First-principles data

CuSeCl (Cmce) by HSE06 hybrid DFT -> calculated E_gap 1.05 eV
RbBF4 (#62) by HSE06 hybrid DFT -> calculated E_gap 10.33 eV
ScSi (Pnma), on the lattice of TiSi by HSE06 hybrid DFT -> calculated E_gap 0.00 eV [expt.: unstrained ScSi (Cmcm): band gap 0 eV (metallic, no gap)]
Tl2CdSnSe4 (#121) by HSE06 hybrid DFT -> calculated E_gap 1.11 eV [expt.: band gap 1.39 eV (optical)]
Y2RuPtC (#123) by HSE06 hybrid DFT -> calculated E_gap 0.00 eV
Ca2MgAl (#225) by r2SCAN meta-GGA -> calculated E_gap 0.00 eV
N2S3O (#9) by HSE06 hybrid DFT -> calculated E_gap 3.04 eV
BaSe (Cmcm) by HSE06 hybrid DFT -> calculated E_gap 2.23 eV [expt.: BaSe (NaCl structure, Fm-3m): band gap 3.42 eV (2 K, indirect, X-Gamma)]
La9Bi7O16Se8 (Amm2) by HSE06 hybrid DFT -> calculated E_gap 2.80 eV
Cs3AgH4 (Imm2) by HSE06 hybrid DFT -> calculated E_gap 3.14 eV
Mg2NbO3 (#164) by DFT-LDA -> calculated E_gap 0.00 eV
RbAg2PS4 (#121) by HSE06 hybrid DFT -> calculated E_gap 2.29 eV
Ag2Cd2Te3 (R-3m) by r2SCAN meta-GGA -> calculated E_gap 0.00 eV
Cu2CdGeSe2Te2 (#42), ε_[100] = -0.8%, uniaxial by HSE06 hybrid DFT (remark: doubtful) -> calculated E_gap 0.60 eV
Cu2NiS3 (#44) by r2SCAN meta-GGA -> calculated E_gap 0.00 eV
Sr27O26 (#225) by DD-r²SCANH with spin-orbit coupling -> calculated E_gap 1.99 eV